zinc-blende AlAs (space group F-43m), +2% biaxial strain in the (111) plane by GGA-PBE -> volume 24.3 Å³ per atom [experiment: unstrained AlAs (F-43m): volume 22.67 Å³/atom (diffraction)]
LaN₂ (space group Immm, No. 71) by GGA-PBEsol -> volume 15.1 Å³ per atom